Eu₂NaSe₃ (Immm) by hybrid DFT (HSE06) -> calculated band gap 0.00 eV
C20H12CuN2O4 (C2/c) by r²SCAN+rVV10 -> main component Vzz of the EFG tensor at N -5.56 ×10²¹ V/m², asymmetry parameter of the electric field gradient at N 0.02, absolute value of the nuclear quadrupole coupling constant of nitrogen 2.75 MHz, highest-frequency N NQR line 2.08 MHz, main component Vzz of the EFG tensor at Cu -4.75 ×10²¹ V/m², asymmetry parameter of the electric field gradient at Cu 0.23
ordered PbS₀.₄Te₀.₆ (C2/m) by DFT (LDA) -> lowest zone-centre optic mode frequency (negative when imaginary) 17.42 1/cm
AlCuTeS (I2₁2₁2₁), temperature: 300 K by DFT (r2SCAN) -> grain-interior phonon thermal conductivity parallel to a at 100 nm grain size 2.2 W/mK, κL ∥ b (within one 100 nm grain) 2.0 W/mK, κL along c in a single 100 nm grain 1.9 W/mK
Ta₃RuS₆ (P6₃22) by DFT (r2SCAN) -> real part ε1 of the complex permittivity for 633 nm light 7.3, imaginary part of the dielectric function at 633 nm 9.2
ScAlO3 (P21/m), +3% biaxial strain in the (100) plane by hybrid DFT (HSE06) -> calculated smallest valence-to-conduction band gap at the same k-point 6.590 eV
LuBiO2 (R-3m), (0001) surface, ending in O over Lu and, on the other side, ending in Bi over O by DFT (r2SCAN) -> mean surface energy γ 0.88 J/m2, isotropic part of the mean tensile surface stress 0.8 N/m
Sc₂Y₂Ge₂O (I4/mmm) by DFT (r2SCAN) -> main component Vzz of the EFG tensor at Y 1.18 ×10²¹ V/m², asymmetry parameter of the electric field gradient at Y 0.00, main component Vzz of the EFG tensor at Sc -3.88 ×10²¹ V/m², asymmetry parameter of the electric field gradient at Sc 0.13, absolute value of the nuclear quadrupole coupling constant of scandium 20.6 MHz, highest-frequency Sc NQR line 4.42 MHz
Au₂Cu₅ (C2/m) by DFT (r2SCAN) -> optical reflectivity R at 450 nm 54 %, optical reflectivity R at 550 nm 64 %, optical reflectivity R at 633 nm 68 %, optical reflectivity R at 650 nm 70 %
Nb2OF8 (P2/c), F vacancy, site 4g at 0.46 0.1 0.08 by r²SCAN+rVV10 with HSE06 band edges -> E(+/0) - E_VBM 4.74 eV, E_CBM - E(+/0) 1.64 eV
pyrite-type NiAs₂ (Pa-3) by HSE06+SOC -> σ/τ (undoped, 300 K) 120 ×10¹⁸ per Ω m s, σ/τ (undoped, 600 K) 130 ×10¹⁸ per Ω m s, σ/τ (undoped, 900 K) 140 ×10¹⁸ per Ω m s
rock-salt GaP (Fm-3m) by hybrid DFT (HSE06) -> cell volume per atom 16.7 Å3/atom; vs experiment: GaP (F-43m): volume = 20.24 Å³/atom (diffraction)
Zr₄CN₃ (R-3m) by DFT (r2SCAN) -> D_calc 7.05 g/cc, E_hull (compound itself excluded from the hull) 14 meV/atom, atomisation energy per atom 7.32 eV atom⁻¹, density of states at the Fermi level 0.29 per eV per atom
IrRhCa (Imma) by DFT (r2SCAN) -> D_calc 10.49 g/cc, E_hull (compound itself excluded from the hull) 4 meV/atom, atomisation energy per atom 5.37 eV atom⁻¹, density of states at the Fermi level 0.83 per eV per atom
Ti₅Hf (Immm) by DFT (r2SCAN) -> mean atoms-in-molecules (AIM) charge on Hf -0.35 e
SnO₂(100)/Pt(001) interface by r²SCAN+rVV10 with HSE06 band edges -> ΦBn 0.06 eV
Al₂Yb (Fd-3m) by DFT (r2SCAN) -> ΔEf -0.49 eV atom⁻¹
GaNiLa₂O₆ (C2/m) by PBEsol+DMFT -> max. long-lived d moment (PM state) 0.886 μ_B, instantaneous d-shell moment (maximum over sites) 1.385 μ_B
BaSrZnP2 (Cmc21) by r²SCAN+SOC (remark: The undoped crystal's own electrons and holes change the coefficient by 10 μV/K or more up to 10¹⁸ per cm³ at 900 K, and the second set's often at heavier doping and lower temperature too. Those values hang on the gap, and on giving electrons and holes the same relaxation time. r2SCAN usually makes a gap too narrow. HSE06 gives these bands a gap of 1.28 eV) -> undoped electrical conductivity over relaxation time along the a axis at 600 K 0.0010 ×10¹⁸ per Ω m s, undoped electrical conductivity over relaxation time along the a axis at 900 K 0.039 ×10¹⁸ per Ω m s, σb/τ (undoped, 600 K) 0.00021 ×10¹⁸ per Ω m s, σb/τ (undoped, 900 K) 0.0071 ×10¹⁸ per Ω m s, intrinsic c-axis conductivity normalised by the relaxation time τ at 600 K 0.00028 ×10¹⁸ per Ω m s, intrinsic c-axis conductivity normalised by the relaxation time τ at 900 K 0.012 ×10¹⁸ per Ω m s
LaBN2 (P-1) by DFT (r2SCAN) -> G 60.3 GPa, E-modulus 156 GPa, Poisson's ratio ν 0.30, D_calc 5.78 g/cc, bulk modulus 119 GPa, universal anisotropy index A^U 0.89
C16H12B2Mn2O6 (P21/c) by r²SCAN+rVV10 -> average electron effective mass 14.00 m_0
ordered WFe₃Si₀.₅Ge₁.₅ (I4mm) by DFT-PBEsol -> ΔEf -0.16 eV atom⁻¹
Pb₅Sn₂Si (Pmm2) by hybrid DFT (HSE06) -> calculated band gap 0.00 eV
BaAu2SiSe3S (P1) by r²SCAN+rVV10 -> main component Vzz of the EFG tensor at Ba -7.09 ×10²¹ V/m², asymmetry parameter of the electric field gradient at Ba 0.71, absolute value of the nuclear quadrupole coupling constant of barium 40.5 MHz, highest-frequency Ba NQR line 21.9 MHz, main component Vzz of the EFG tensor at Si -0.69 ×10²¹ V/m², asymmetry parameter of the electric field gradient at Si 0.36
NaCl-type HgTe by r²SCAN+rVV10 -> mercury 5d density of states at the Fermi energy per eV per mercury atom 0.081, tellurium 5s density of states at the Fermi energy per eV per tellurium atom 0.007, tellurium 5p density of states at the Fermi energy per eV per tellurium atom 0.96
Tutton's salt Rb₂Fe(SO₄)₂·6H₂O by r²SCAN+U -> magnetic moment per atom 0.13 Bohr magnetons per atom
(BaₓSr₁₋ₓ)₂In₂O₅ (x = 0.357) (Ima2), random-alloy phase by hybrid DFT (HSE06) -> calculated band gap 2.28 eV
USbAs (P4/nmm) by DFT (r2SCAN) -> single-crystal elastic constant C11 157 GPa, single-crystal elastic constant C12 76.8 GPa, single-crystal elastic constant C13 31.4 GPa, single-crystal elastic constant C33 124 GPa, single-crystal elastic constant C44 40.6 GPa, single-crystal elastic constant C66 71.5 GPa
WTaCa₂O₆ (P2₁/c) by r²SCAN+U -> site-averaged W spin moment (incl. induced contributions) 3 μ_B
BeMgSi₂As₄ (I-4) by DFT-PBEsol (remark: doubtful) -> total (electronic + ionic) dielectric constant 12.7
Mo₃Ba₆O₁₄ (P3) by r²SCAN+U -> energy above hull (E_hull) 94 meV/atom, D_calc 5.28 g/cc
Y₄Si₂O₇S₃ (I4₁/amd), Vac_S defect, on the 4a site, fractional coordinates 0, 0.75, 0.12 by DD-RSH-CAM (remark: further charges may be stable) -> E(2+/+) - E_VBM 3.40 eV, E_CBM - E(2+/+) 0.80 eV, E(+/0) - E_VBM 3.84 eV, E_CBM - E(+/0) 0.36 eV